DFT results

According to GGA-PBEsol, Au (Fm-3m) (at 12 GPa) has an average linear CTE at 300 K of 9.690 ×10⁻⁶ K⁻¹, a Gruneisen gamma at 300 K of 2.764, a Cp (300 K) of 25.11 J/(mol K) and a third-law entropy at 298.15 K of 43.93 J/(mol K). When Au (Fm-3m) at ambient pressure is measured, the heat capacity is 25.4 J/(mol K) (293 K) and the standard entropy is 47.4 J/(mol K) (298.15 K, evaluated compilation). When Au (fcc, Fm-3m) at ambient pressure is measured, the linear thermal expansion coefficient is 14.2 10⁻⁶/K (293 K) and the Grüneisen parameter is 3.17.

At the PET-OMAD-S (machine-learned potential) level, zinc-blende ZnO shows an average linear CTE at 300 K of 3.527 ×10⁻⁶ K⁻¹, a Gruneisen gamma at 300 K of 0.533, a Cp (300 K) of 40.44 J/(mol K) and a third-law entropy at 298.15 K of 45.62 J/(mol K). Measurements on ZnO (P63mc) find a linear thermal expansion coefficient of 4 10⁻⁶/K (average coefficient) and a Grüneisen parameter of 0.64 (298 K). Measurements on ZnO (wurtzite, P63mc) find a heat capacity of 40.2 J/(mol K) (298 K). Measurements on ZnO (zincite, P63mc) find a standard entropy of 43.64 J/(mol K) (298 K).

According to LDA, fcc Rh (pressurized to 20 GPa) has an average linear CTE at 300 K of 5.246 ×10⁻⁶ K⁻¹, a Gruneisen gamma at 300 K of 2.099, a Cp (300 K) of 23.91 J/(mol K) and a third-law entropy at 298.15 K of 27.46 J/(mol K). When Rh (Fm-3m) at ambient pressure is measured, the linear thermal expansion coefficient is 8.2 10⁻⁶/K (298 K) and the Grüneisen parameter is 2.32 (298 K, thermal expansion). When Rh (fcc, Fm-3m) at ambient pressure is measured, the heat capacity is 24.98 J/(mol K) and the standard entropy is 31.6 J/(mol K) (298 K).

According to GGA-PBEsol, rock-salt PbTe has an average linear CTE at 300 K of 18.26 ×10⁻⁶ K⁻¹, a Gruneisen gamma at 300 K of 2.007, a Cp (300 K) of 51.00 J/(mol K) and a third-law entropy at 298.15 K of 108.38 J/(mol K). Measurements on it find a linear thermal expansion coefficient of 20.4 10⁻⁶/K (303 K), a Grüneisen parameter of 2.03 (rocksalt, temperature-independent value, diffraction), a heat capacity of 50.6 J/(mol K) (cubic, 298 K) and a standard entropy of 110 J/(mol K) (altaite, 298.15 K).

According to GGA-PBEsol, PbCa3S4 (Pm-3m) has an average linear CTE at 300 K of 13.76 ×10⁻⁶ K⁻¹, a Gruneisen gamma at 300 K of 1.538, a Cp (300 K) of 190.72 J/(mol K) and a third-law entropy at 298.15 K of 257.52 J/(mol K).

According to GGA-PBEsol, B1 CaSe has an average linear CTE at 300 K of 14.60 ×10⁻⁶ K⁻¹, a Gruneisen gamma at 300 K of 1.465, a Cp (300 K) of 48.48 J/(mol K) and a third-law entropy at 298.15 K of 69.66 J/(mol K). In experiments on it, the heat capacity is 48.1 J/(mol K) (B1, 298.15 K) and the standard entropy is 67 J/(mol K) (single crystal, 298 K).

According to PET-OMAD-S (machine-learned potential), c-BP has an average linear CTE at 300 K of 2.863 ×10⁻⁶ K⁻¹, a Gruneisen gamma at 300 K of 0.631, a Cp (300 K) of 30.26 J/(mol K) and a third-law entropy at 298.15 K of 21.36 J/(mol K). Measurements on BP (F-43m) find a linear thermal expansion coefficient of 3.65 10⁻⁶/K (zincblende), a heat capacity of 30.25 J/(mol K) (zincblende, 298.15 K) and a standard entropy of 27 J/(mol K).

According to LDA, zinc-blende AlSb has an average linear CTE at 300 K of 3.776 ×10⁻⁶ K⁻¹, a Gruneisen gamma at 300 K of 0.486, a Cp (300 K) of 45.52 J/(mol K) and a third-law entropy at 298.15 K of 66.00 J/(mol K). Experimentally, AlSb (F-43m) has a linear thermal expansion coefficient of 3.7 10⁻⁶/K (zincblende, 300 K), a Grüneisen parameter of 0.6 (high-temperature value, thermal expansion), a heat capacity of 10.92 cal/(mol K) (273.15 K) and a standard entropy of 15.36 cal/(mol K) (298 K).

According to PET-OMAD-S (machine-learned potential), delafossite CuAlO2 (R-3m) has an average linear CTE at 300 K of 6.534 ×10⁻⁶ K⁻¹, a Gruneisen gamma at 300 K of 1.126, a Cp (300 K) of 71.92 J/(mol K) and a third-law entropy at 298.15 K of 67.88 J/(mol K). In experiments on it, the linear thermal expansion coefficient is 4.1 10⁻⁶/K (delafossite, along c, 298 to 1273 K) and the standard entropy is 67 J/(mol K) (298 K).

At the GGA-PBEsol level, ordered GaSb0.75P0.25 (P-43m) shows an average linear CTE at 300 K of 6.061 ×10⁻⁶ K⁻¹, a Gruneisen gamma at 300 K of 0.704, a Cp (300 K) of 47.08 J/(mol K) and a third-law entropy at 298.15 K of 72.20 J/(mol K).

According to GGA-PBEsol, NiSc (Pm-3m) has an average linear CTE at 300 K of 12.25 ×10⁻⁶ K⁻¹, a Gruneisen gamma at 300 K of 1.667, a Cp (300 K) of 49.04 J/(mol K) and a third-law entropy at 298.15 K of 69.24 J/(mol K).

According to PET-OMAD-S (machine-learned potential), half-Heusler NiLuSb has an average linear CTE at 300 K of 11.29 ×10⁻⁶ K⁻¹, a Gruneisen gamma at 300 K of 1.750, a Cp (300 K) of 73.17 J/(mol K) and a third-law entropy at 298.15 K of 111.90 J/(mol K).

According to GGA-PBEsol, B2 AlIr (Pm-3m) (pressurized to 5 GPa) has an average linear CTE at 300 K of 6.915 ×10⁻⁶ K⁻¹, a Gruneisen gamma at 300 K of 2.010, a Cp (300 K) of 44.94 J/(mol K) and a third-law entropy at 298.15 K of 52.76 J/(mol K).

At the PET-OMAD-S (machine-learned potential) level, ordered Sr0.75Ca0.25 (Pm-3m) shows an average linear CTE at 300 K of 23.72 ×10⁻⁶ K⁻¹, a Gruneisen gamma at 300 K of 1.100, a Cp (300 K) of 25.19 J/(mol K) and a third-law entropy at 298.15 K of 50.61 J/(mol K).

At the PET-OMAD-S (machine-learned potential) level, B2 OsTi (Pm-3m) shows an average linear CTE at 300 K of 7.004 ×10⁻⁶ K⁻¹, a Gruneisen gamma at 300 K of 1.853, a Cp (300 K) of 46.34 J/(mol K) and a third-law entropy at 298.15 K of 57.40 J/(mol K).

According to LDA, NaCl-type AgCl has an average linear CTE at 300 K of 20.66 ×10⁻⁶ K⁻¹, a Gruneisen gamma at 300 K of 2.066, a Cp (300 K) of 50.32 J/(mol K) and a third-law entropy at 298.15 K of 90.86 J/(mol K). Experiment gives it a linear thermal expansion coefficient of 30 10⁻⁶/K (cubic), a Grüneisen parameter of 2.08, a heat capacity of 50.79 J/(mol K) (298 K) and a standard entropy of 22.97 cal/(mol K) (298 K, low-temperature calorimetry).

According to GGA-PBEsol, cubic ZnTe has an average linear CTE at 300 K of 7.843 ×10⁻⁶ K⁻¹, a Gruneisen gamma at 300 K of 0.835, a Cp (300 K) of 48.36 J/(mol K) and a third-law entropy at 298.15 K of 81.96 J/(mol K). As measured, it has a linear thermal expansion coefficient of 8.29 10⁻⁶/K (cubic, 300 K), a Grüneisen parameter of 0.07 (zincblende, low-temperature limit, from thermal expansion), a heat capacity of 51 J/(mol K) (cubic, 300 K) and a standard entropy of 77.8 J/(mol K) (zincblende, 298 K).

According to GGA-PBE, rock-salt SrS has an average linear CTE at 300 K of 14.52 ×10⁻⁶ K⁻¹, a Gruneisen gamma at 300 K of 1.497, a Cp (300 K) of 48.40 J/(mol K) and a third-law entropy at 298.15 K of 69.72 J/(mol K). As measured, SrS (Fm-3m) has a linear thermal expansion coefficient of 14 10⁻⁶/K (rock salt, 298 K), a heat capacity of 48.7 J/(mol K) (298 K) and a standard entropy of 68.2 J/(mol K) (298.15 K, evaluated compilation).

At the GGA-PBEsol level, rutile SnO2 shows an average linear CTE at 300 K of 3.727 ×10⁻⁶ K⁻¹, a Gruneisen gamma at 300 K of 0.815, a Cp (300 K) of 56.64 J/(mol K) and a third-law entropy at 298.15 K of 55.20 J/(mol K). When it is measured, the linear thermal expansion coefficient is 4 10⁻⁶/K (298 to 623 K), the Grüneisen parameter is 0.88, the heat capacity is 52.59 J/(mol K) (cassiterite, 298 K) and the standard entropy is 49 J/(mol K) (298 K).

According to LDA, LiI (Fm-3m) has an average linear CTE at 300 K of 41.70 ×10⁻⁶ K⁻¹, a Gruneisen gamma at 300 K of 2.008, a Cp (300 K) of 51.18 J/(mol K) and a third-law entropy at 298.15 K of 80.26 J/(mol K). When it is measured, the linear thermal expansion coefficient is 56 10⁻⁶/K (273 to 350 K), the Grüneisen parameter is 2.26 (rock salt, single crystal, 295 K, thermodynamic), the heat capacity is 50.28 J/(mol K) (298.15 K) and the standard entropy is 86.8 J/(mol K) (298.15 K, evaluated compilation).

According to PET-OMAD-S (machine-learned potential), Ti2CN (P4/mmm) has an average linear CTE at 300 K of 6.921 ×10⁻⁶ K⁻¹, a Gruneisen gamma at 300 K of 1.773, a Cp (300 K) of 70.52 J/(mol K) and a third-law entropy at 298.15 K of 52.76 J/(mol K). As measured, TiC0.5N0.5 (alloy, Fm-3m) has a linear thermal expansion coefficient of 8.8 10⁻⁶/K (298 to 1273 K, high-temperature powder XRD).

At the PET-OMAD-S (machine-learned potential) level, cubic SrCl2 shows an average linear CTE at 300 K of 23.50 ×10⁻⁶ K⁻¹, a Gruneisen gamma at 300 K of 1.794, a Cp (300 K) of 74.85 J/(mol K) and a third-law entropy at 298.15 K of 115.08 J/(mol K). As measured, SrCl2 (Fm-3m) has a linear thermal expansion coefficient of 20.8 10⁻⁶/K (273 K, constant term of fitted polynomial, slightly extrapolated to 0 °C, X-ray diffraction), a heat capacity of 75.6 J/(mol K) (298.15 K, evaluated compilation) and a standard entropy of 27.45 cal/(mol K) (CaF2 type, 298 K).

According to GGA-PBEsol, K2Te (Fm-3m) has an average linear CTE at 300 K of 27.68 ×10⁻⁶ K⁻¹, a Gruneisen gamma at 300 K of 1.292, a Cp (300 K) of 75.96 J/(mol K) and a third-law entropy at 298.15 K of 144.60 J/(mol K).

According to GGA-PBEsol, rock-salt SrTe has an average linear CTE at 300 K of 15.26 ×10⁻⁶ K⁻¹, a Gruneisen gamma at 300 K of 1.455, a Cp (300 K) of 49.90 J/(mol K) and a third-law entropy at 298.15 K of 91.70 J/(mol K).

According to PET-OMAD-S (machine-learned potential), ordered CdTe0.25S0.75 (P-43m) has an average linear CTE at 300 K of 4.574 ×10⁻⁶ K⁻¹, a Gruneisen gamma at 300 K of 0.507, a Cp (300 K) of 47.14 J/(mol K) and a third-law entropy at 298.15 K of 78.26 J/(mol K).

At the PET-OMAD-S (machine-learned potential) level, NaCl-type CsF (pressurized to 3 GPa) shows an average linear CTE at 300 K of 19.50 ×10⁻⁶ K⁻¹, a Gruneisen gamma at 300 K of 1.386, a Cp (300 K) of 49.30 J/(mol K) and a third-law entropy at 298.15 K of 86.80 J/(mol K). In the lab, CsF (Fm-3m) at ambient pressure shows a Grüneisen parameter of 1.49 (298.15 K, thermodynamic), a heat capacity of 51.1 J/(mol K) (298 K) and a standard entropy of 92.8 J/(mol K) (298.15 K, evaluated compilation). In the lab, CsF (NaCl type, Fm-3m) at ambient pressure shows a linear thermal expansion coefficient of 32 10⁻⁶/K.

According to GGA-PBE, antifluorite Na2S (Fm-3m) has an average linear CTE at 300 K of 26.64 ×10⁻⁶ K⁻¹, a Gruneisen gamma at 300 K of 1.359, a Cp (300 K) of 73.05 J/(mol K) and a third-law entropy at 298.15 K of 97.47 J/(mol K). In the lab, it shows a heat capacity of 79.45 J/(mol K) (298 K) and a standard entropy of 96 J/(mol K).

According to GGA-PBEsol, Sc3InN4 (I4/mmm) has an average linear CTE at 300 K of 8.676 ×10⁻⁶ K⁻¹, a linear thermal expansion coefficient perpendicular to the c axis at 300 K of 8.629 ×10⁻⁶ K⁻¹, a CTE ∥ c at 300 K of 8.768 ×10⁻⁶ K⁻¹, a Cp (300 K) of 158.96 J/(mol K) and a third-law entropy at 298.15 K of 143.28 J/(mol K).

At the PET-OMAD-S (machine-learned potential) level, B2 MoTa shows an average linear CTE at 300 K of 7.099 ×10⁻⁶ K⁻¹, a Gruneisen gamma at 300 K of 1.898, a Cp (300 K) of 47.94 J/(mol K) and a third-law entropy at 298.15 K of 67.62 J/(mol K).

According to PET-OMAD-S (machine-learned potential), bromargyrite (AgBr) (pressurized to 4 GPa) has an average linear CTE at 300 K of 12.88 ×10⁻⁶ K⁻¹, a Gruneisen gamma at 300 K of 1.480, a Cp (300 K) of 49.80 J/(mol K) and a third-law entropy at 298.15 K of 99.42 J/(mol K). As measured, AgBr (Fm-3m) at ambient pressure has a Grüneisen parameter of 2.28 (expansion) and a heat capacity of 52.4 J/(mol K) (298.15 K, evaluated compilation). As measured, AgBr (cubic, Fm-3m) at ambient pressure has a linear thermal expansion coefficient of 35 10⁻⁶/K (350 K) and a standard entropy of 107 J/(mol K) (298 K).

At the PET-OMAD-S (machine-learned potential) level, half-Heusler CdLiAs shows an average linear CTE at 300 K of 19.84 ×10⁻⁶ K⁻¹, a Gruneisen gamma at 300 K of 1.524, a Cp (300 K) of 72.03 J/(mol K) and a third-law entropy at 298.15 K of 105.30 J/(mol K).

At the PET-OMAD-S (machine-learned potential) level, ordered NaI0.75Br0.25 (Pm-3m) shows an average linear CTE at 300 K of 51.10 ×10⁻⁶ K⁻¹, a Gruneisen gamma at 300 K of 2.017, a Cp (300 K) of 53.48 J/(mol K) and a third-law entropy at 298.15 K of 98.16 J/(mol K).